DFT results

Task: estimate the r²SCAN result for AlAu4CaGa2 (space group R-3m).
Answer: small-sphere absorption in water over the 400–700 nm range 14 μm²/μm³ and small-sphere absorption in water over the 700–1350 nm range 2.9 μm²/μm³

Task: estimate the rev-vdW-DF2 result for a two-dimensional crystal of Br3In (space group C2/m) (1-layer slab).
Answer: cleavage energy 0.18 J/m^2

Task: estimate the HSE06 result for AgCNS (space group R3m).
Answer: computed energy band gap 3.40 eV
Experiment gives AgCNS (C2/c) a band gap of 3.4 eV (powder, nanostructure, diffuse reflectance).

Task: estimate the r²SCAN result for NaLaMgH6 (space group P3).
Answer: calculated density 3.20 g/cc, ΔE vs. competing phases 24 meV atom⁻¹ and cohesion energy 2.75 eV per atom